First-principles data

We ran DFT-r2SCAN on NdAu2Ge2 [I4/mmm] and found that its cell volume per atom is 20.4 Å³/atom.
We ran DFT-HSE06 on PbCs₂O₃ [Cmcm, orthorhombic] and found that its calculated band gap E_g is 2.95 eV.
When ZnO–Ga₂O₃ glass (88.3 mol% ZnO, 11.7 mol% Ga₂O₃) is calculated with r2SCAN+rVV10 (remark: a learned potential made the glass), the electronic dielectric constant ε_el is 4.01 and the ε_static is 12.5.
We ran DFT-HSE06 on a (100)-oriented surface of PdIrGe₂ [Pmn2₁, orthorhombic] (10.9 Å thick film) and found that its workfunction is 4.64 eV.
When PbSnSr₂Si [Pm, monoclinic] (at the lattice parameters of Sr₂SnSiGe) is calculated with DFT-r2SCAN, the wavenumber of the lowest-lying optical phonon at the Brillouin zone centre (negative if imaginary) is 53.27 cm^-1.
When CuPbAsO₄ [P-1, triclinic] (T/K = 300) is calculated with DFT-r2SCAN, the lattice thermal conductivity along the a axis within a single 100 nm grain is 1.5 W m⁻¹ K⁻¹, the lattice thermal conductivity along the b axis within a single 100 nm grain is 1.2 W m⁻¹ K⁻¹ and the single-grain lattice thermal conductivity κ_l (c axis, 100 nm grain) is 1.3 W m⁻¹ K⁻¹.
We ran DFT-r2SCAN on La3Ir [Cmcm] and found that its first-neighbor distance r(La–Ir) is 2.92 Å.
We ran DFT-r2SCAN on PuCoBC [P4/nmm] and found that its unscreened Drude plasma energy is 2.37 eV, its lowest unscreened intraband plasma energy over electric-field directions is 1.63 eV, its lowest volume plasmon energy E_p is 16.60 eV, its absorptance averaged over the solar spectrum in the opaque limit is 46 %, its daylight transmittance of a 10 nm film is 24 % and its bandwidth of hyperbolic dispersion is 0.00 eV.
We ran DFT-r2SCAN on Ba2Pt4GaSn3 [P-4m2] and found that its absolute value of eQV_zz/h at the gallium nucleus is 1.63 MHz and its highest Ga NQR frequency is 0.813 MHz.
When AlIn₂Mg₃ [Cmmm, orthorhombic] is calculated with DFT-r2SCAN, the unscreened Drude plasma energy is 9.04 eV, the lowest unscreened intraband plasma energy over electric-field directions is 8.76 eV, the lowest volume plasmon energy E_p is 12.01 eV, the plasmonic quality factor −ε_1/ε_2 at 633 nm is 0.91, the absorptance averaged over the solar spectrum in the opaque limit is 17 % and the daylight transmittance of a 10 nm film is 11 %.
We ran DFT-HSE06 on H in an interstitial position (Hᵢ) in zincblende cadmium(II) sulfide and found that its (+/0) CTL above the VBM is 2.08 eV and its donor ionization energy (+/0) is 0.03 eV.
We ran DFT-r2SCAN on Mg₃V₂O₈ (magnesium orthovanadate) [Cmce, orthorhombic] (+3.6% [001] uniaxial strain) and found that its ε(0) is 9.5. When unstrained Mg3V2O8 (orthorhombic, Cmce) is measured, the static permittivity is 9.1 (ceramic, at microwave frequency).
When Pd5AlSe2 [I4/mmm] is calculated with DFT-r2SCAN, the shear modulus of elasticity is 23 GPa and the modulus of elasticity is 58 GPa.
We ran DFT-r2SCAN on Sn₂CuSrSi [I4mm, tetragonal] and found that its formation energy per atom is -0.29 eV atom⁻¹.
When Zn₂Au₄MgLa [R-3m, rhombohedral] is calculated with DFT-r2SCAN, the shear modulus of elasticity is 28.7 GPa, the modulus of elasticity is 77.9 GPa, the transverse contraction ratio is 0.36, the ρ is 11.5 g/cm^3, the inverse volume compressibility is 90.7 GPa and the Ranganathan–Ostoja-Starzewski anisotropy index is 1.3.
When BiAgBa [P6₃/mmc, hexagonal] is calculated with DFT-PBEsol, the cell parameter a is 4.921 Å, the unit-cell edge length c is 9.122 Å, the ρ is 7.883 g/cm^3, the mean nearest-neighbour distance is 3.109 Å and the average bond length from Bi to its 3 closest atoms is 2.841 Å. Experiment gives it a = 4.942, c = 9.125 Å (293 K, diffraction).